1. MoWSeTe₃ in P3m1, No. 156, Sb-on-Se substitution, 1 in 4: rev-vdW-DF2 calculated widest gap near the Fermi level 0.271 eV, calculated gap between filled and empty levels 0.000 eV
2. BaPbSSe in R3m, neutral Pb interstitial, 28-atom cell: HSE06@PBE (remark: doubtful) calculated widest gap near the Fermi level 0.990 eV
3. Mg₄Se₃Te in P3m1, No. 156, neutral Te vacancy defect, 32-atom cell: DFT (PBEsol) calculated widest gap near the Fermi level 1.131 eV, calculated gap between filled and empty levels 1.131 eV
4. hexagonal La2O3 in P-3m1, neutral O vacancy (6-fold site), 30-atom cell: HSE06@PBE calculated widest gap near the Fermi level 4.038 eV, calculated gap between filled and empty levels 1.150 eV; vs measured: undoped La2O3 (P-3m1): band gap 5.5 eV (optical edge)